Simulation summary

compound & symmetry & expt. & functional & remark & bulk over shear modulus & longitudinal sound speed [km/s] & transverse sound speed [km/s] & mean sound speed [km/s] & Debye temperature [K] & minimum lattice thermal conductivity [W/(m K)] \\
\hline
Ag$_{3}$Au$_{2}$Y$_{3}$ & P$\bar{6}$2m, No. 189 & - & r²SCAN & metallic, and in good metals electrons carry most of the heat & 2.72 & 3.67 & 1.82 & 2.05 & 215 & 0.51 \\
Al$_{2}$CrV$_{5}$ & I4/mmm, No. 139 & - & r²SCAN & metallic, and in good metals electrons carry most of the heat & 1.59 & 7.20 & 4.21 & 4.67 & 582 & 1.5 \\
full-Heusler Fe$_{2}$SnTi & - & - & r²SCAN & - & 1.78 & 5.38 & 3.05 & 3.39 & 415 & 1.1 \\
Al$_{4}$IrSi$_{2}$Y & P4/mmm, No. 123 & - & r²SCAN & metallic, and in good metals electrons carry most of the heat & 2.42 & 5.75 & 2.97 & 3.32 & 380 & 0.96 \\
Na2SO3 & P-3 & - & r²SCAN & - & 2.03 & 5.38 & 2.93 & 3.27 & 414 & 1.1 \\
AuLa$_{3}$O$_{6}$ & P2/m, No. 10 & - & r²SCAN & - & 2.73 & 4.90 & 2.43 & 2.73 & 325 & 0.87 \\
AuCs$_{2}$H & Cmcm, No. 63 & - & r2SCAN+rVV10 & - & 2.09 & 1.97 & 1.07 & 1.19 & 107 & 0.21 \\
La$_{2}$Sr$_{3}$Te$_{6}$Y & C2/m, No. 12 & - & r2SCAN+rVV10 & metallic, and in good metals electrons carry most of the heat & 1.79 & 3.87 & 2.19 & 2.43 & 223 & 0.44 \\
Ga$_{4}$Rh$_{2}$Ru & I4/mmm, No. 139 & - & r²SCAN & metallic, and in good metals electrons carry most of the heat & 2.36 & 5.50 & 2.86 & 3.20 & 387 & 1.0 \\
WO3 & P63/mcm & WO3 (phase not stated): Debye temperature = 380 K (1 to 55 K, calorimetric, heat capacity) & r²SCAN & - & 1.88 & 6.21 & 3.46 & 3.86 & 465 & 1.2 \\
monoclinic Ni$_{3}$Se$_{4}$ & - & - & r²SCAN & metallic, and in good metals electrons carry most of the heat & 2.20 & 4.37 & 2.32 & 2.59 & 301 & 0.76 \\
As$_{6}$Ca$_{10}$O$_{24}$Se & P$\bar{3}$, No. 147 & - & r²SCAN & - & 2.08 & 5.98 & 3.24 & 3.61 & 446 & 1.2 \\
C2H7N7 & Pnma & - & r2SCAN+rVV10 & - & 2.41 & 4.04 & 2.09 & 2.34 & 328 & 1.0 \\
CuIrS$_{2}$ & C2/m, No. 12 & - & r²SCAN & - & 2.72 & 4.80 & 2.38 & 2.68 & 312 & 0.82 \\
Bi$_{4}$La$_{2}$ScY & P2/m, No. 10 & - & r2SCAN+rVV10 & metallic, and in good metals electrons carry most of the heat & 1.77 & 3.56 & 2.02 & 2.24 & 209 & 0.41 \\
Ag$_{4}$IrMg$_{5}$ & P4/mmm, No. 123 & - & r²SCAN & metallic, and in good metals electrons carry most of the heat & 2.34 & 4.21 & 2.20 & 2.46 & 283 & 0.72 \\
CoGeNb & Pnma, No. 62 & - & r²SCAN & metallic, and in good metals electrons carry most of the heat & 1.77 & 6.11 & 3.47 & 3.86 & 477 & 1.3 \\
Cu3Mn4O12 & Im-3 & - & r2SCAN+U & - & 1.87 & 8.16 & 4.56 & 5.08 & 714 & 2.1 \\
CoFe$_{2}$Pt$_{6}$ & Fmmm, No. 69 & - & r²SCAN & metallic, and in good metals electrons carry most of the heat & 2.59 & 4.53 & 2.29 & 2.56 & 315 & 0.86 \\
Zr2Ru4Ga3 & C2/m & - & r²SCAN & metallic, and in good metals electrons carry most of the heat & 3.30 & 5.28 & 2.45 & 2.76 & 330 & 0.91 \\
Ga$_{21}$Ni$_{10}$Y$_{4}$ & C2/m, No. 12 & - & r²SCAN & metallic, and in good metals electrons carry most of the heat & 1.80 & 5.20 & 2.94 & 3.27 & 394 & 1.0 \\
O$_{3}$PbTi & C2/c, No. 15 & O3PbTi (P4mm): Debye temperature = 337 K (polycrystal, calorimetric, specific heat) & r²SCAN & - & 1.40 & 3.57 & 2.16 & 2.39 & 283 & 0.70 \\
Ga-1212 (Cu$_{2}$GaO$_{7}$Sr$_{2}$Y) & - & - & r²SCAN & - & 1.97 & 6.11 & 3.36 & 3.75 & 475 & 1.3 \\
Cu$_{2}$PtY$_{8}$ & C2/m, No. 12 & - & r²SCAN & metallic, and in good metals electrons carry most of the heat & 2.69 & 3.73 & 1.86 & 2.09 & 209 & 0.47 \\